orthorhombic La$_{2}$PtSi$_{2}$ in Immm; DFT-r2SCAN; theoretical density: 7.61 g/cc; energy above the convex hull of competing phases: 80 meV per atom; E$_{coh}$: 5.58 eV per atom; DOS at the Fermi level: 0.84 per eV per atom
hexagonal BaPdAs in P6$_{3}$/mmc; DFT-r2SCAN; phonon-limited electrical resistivity at room temperature in the lowest-resistivity direction: 23.46 μΩ-cm; ratio of the resistivity along the least conductive direction to that along the most conductive: 22.62; Ziman resistivity ρ$_{e}$-ph at T = 77 K (r²SCAN): 6.93 μΩ-cm; r2SCAN phonon-limited TCR at room temperature: 0.35 % per K; Drude relaxation time at room temperature (r2SCAN): 7.8 fs; Drude plasma frequency calculated with r2SCAN: 4.28 eV
MgCdZnTe3 in P3m1; DFT-PBEsol; hole eff. mass (directional harmonic avg.): 0.230 m0; isotropic shear modulus μ (Hill approximation): 15.14 GPa; aggregate Young's modulus Y (VRH): 40.52 GPa; c$_{11}$: 65.29 GPa; c$_{12}$: 30.90 GPa
orthorhombic CaSnSiS$_{4}$ in Pnma; r2SCAN+rVV10; total magnetic moment per atom: 0.00 Bohr magnetons per atom
Sc3CuC4 in Immm; DFT-r2SCAN; energy above the convex hull of competing phases: 49 meV per atom; DOS at the Fermi level: 0.32 per eV per atom
HfFeSb in F-43m; DFT-PBE; E$_{f}$: -0.37 eV per atom
trigonal KSmCu$_{2}$As$_{2}$ in P$\bar{3}$m1; DFT-r2SCAN; cell volume per atom: 22.2 A^3/atom
cristobalite-type boron arsenate in I$\bar{4}$, pressure: 10 GPa; DFT-PBEsol; unit-cell edge length a: 4.165 Å; c-axis lattice parameter: 6.849 Å; theoretical density: 4.185 g/cc; average nearest-neighbor distance: 1.501 Å; shortest As nearest-neighbour distance: 1.704 Å; longest As bond length in the first coordination shell: 1.704 Å [experimental value: BAsO4 (I-4) at ambient pressure: a = 4.466, c = 6.814 Å (diffraction); BAsO4 (tetragonal, I-4) at ambient pressure: density 3.64 g/cm³ (298 K)]
cubic ruthenium aluminide (RuAl) in Pm$\bar{3}$m, constrained to the CoAl lattice; DFT-PBEsol; average nearest-neighbor distance: 2.444 Å; mean distance between the ruthenium site and the 8 closest atoms: 2.444 Å
ScNb3S6 in P6322; DFT-r2SCAN; calculated minimum direct band gap: 0.69 eV
Y2NiFeO6 in P21/c; r2SCAN+U (remark: the magnetic order is undecided); largest local moment: 3.72 μB; μ_0M_s: 0.64 T; abs(P(E$_{F}$)): 100 %; energy change from FM to the most stable non-FM ordering: 3 meV per magnetic atom
NiCuAl2 in P4/mmm; DFT-r2SCAN; density of states N(E) averaged over approximately E$_{F}$ ± 0.2 eV: 0.217 states/eV per atom; Fermi velocity averaged over the Fermi surface: 9.018 10⁵ m/s; isotropic shear modulus μ (Hill approximation): 76.40 GPa; aggregate Young's modulus Y (VRH): 197.0 GPa; c$_{11}$: 208.8 GPa; c$_{12}$: 130.7 GPa
orthorhombic Tl$_{2}$Pt$_{3}$Se$_{4}$ in Cmmm; r2SCAN+rVV10; calculated energy band gap: 0.00 eV
trigonal AgCuAl$_{2}$ in P3m1; DFT-PBEsol; frequency of the lowest Γ-point optical mode (negative values denote imaginary frequencies): 74.73 cm^-1; ρ$_{ph}$(300 K) in the ab plane: 8.710 μΩ-cm; phonon resistivity ρ$_{ph}$ parallel to c at room temperature: 10.80 μΩ-cm; electron-phonon mass enhancement parameter λ: 0.430; average distance an electron travels between collisions at room temperature: 12.95 nm
tetragonal Hf$_{3}$Te$_{2}$ in I4/mmm; DFT-PBEsol; room-temperature resistivity: 60.7 μΩ-cm
cubic Li$_{2}$NiIn in F$\bar{4}$3m; DFT-PBE; E$_{f}$: -0.21 eV per atom
hexagonal Th$_{3}$Zr$_{3}$PdSb$_{2}$ in P$\bar{6}$2m; DFT-r2SCAN; E$_{f}$: -0.46 eV per atom
orthorhombic NaLu$_{2}$NbO$_{6}$ in Pnnm; DFT-r2SCAN; total magnetic moment per atom: 0.00 Bohr magnetons per atom
rhombohedral LuY$_{3}$O$_{6}$ in R$\bar{3}$; DFT-r2SCAN; theoretical density: 6.07 g/cc; energy above the convex hull of competing phases: 14 meV per atom; E$_{coh}$: 7.23 eV per atom
monoclinic CrFeP$_{4}$ in P2/m; DFT-r2SCAN; total magnetic moment per atom: 0.00 Bohr magnetons per atom
cubic rubidium hexafluorophosphate (RbPF$_{6}$) in Fm$\bar{3}$m; DFT-r2SCAN; calculated energy band gap: 8.11 eV
stishovite (silica); PET-OMAD-S (machine-learned potential); cell volume per atom: 7.9 A^3/atom [experimental value: volume 7.75 Å³/atom (diffraction)]
trigonal K$_{3}$Nb$_{3}$O$_{6}$(BO$_{3}$)$_{2}$ in P31m; r2SCAN+rVV10; total magnetic moment per atom: 0.00 Bohr magnetons per atom
rhombohedral ordered Hg$_{0.5}$Zn$_{0.5}$Se in R3m, (11$\bar{2}$0) face, 6.2 Å thin film; DFT-HSE06; surface ionization potential (IP): 6.09 eV
Cr$_{3}$CoS$_{4}$Br$_{4}$, sheet, uniaxially strained by +2.4% along a shortest lattice vector, transverse dimensions unchanged; DFT-PBE; calculated energy band gap: 0.00 eV
fluorite CdF2 in Fm-3m, +1.6% biaxial strain in the (001) plane, other dimensions held; AM05; E(ε) − E(0): 5.414 meV per atom; half-trace of the in-plane stress tensor (compression negative): 3.695 GPa
A15 Ta$_{3}$Sn; DFT-r2SCAN; density of states N(E) averaged over approximately E$_{F}$ ± 0.2 eV: 1.071 states/eV per atom
orthorhombic ZrReBe in Pnma; DFT-r2SCAN; solar absorption efficiency of a flat surface: 41 %; negative of the ratio of the real to the imaginary part of the permittivity at 450 nm: 0.09; reflectivity R(λ = 450 nm): 54 %; difference in %R between polarizations (λ = 450 nm): 11 points
α-germanium telluride, under biaxial strain of -1% in the (0001) plane; DFT-r2SCAN (remark: without LO-TO splitting); highest-frequency Γ mode without LO–TO splitting: 162 cm^-1 [experimental value: unstrained GeTe (rhombohedral, R3m): highest zone-centre phonon 123 cm⁻¹ (A1 mode, Raman)]
trigonal MgZn$_{2}$S$_{2}$Te in P3m1; DFT-PBEsol; cell volume per atom: 23.2 A^3/atom
tetragonal Cu$_{2}$Mn$_{3}$Te$_{4}$ in I$\bar{4}$2m; r2SCAN+rVV10; theoretical density: 5.80 g/cc; energy above the convex hull of competing phases: 48 meV per atom; E$_{coh}$: 3.54 eV per atom
tetragonal CaMgAg$_{5}$ in I$\bar{4}$m2; DFT-r2SCAN; cell volume per atom: 19.8 A^3/atom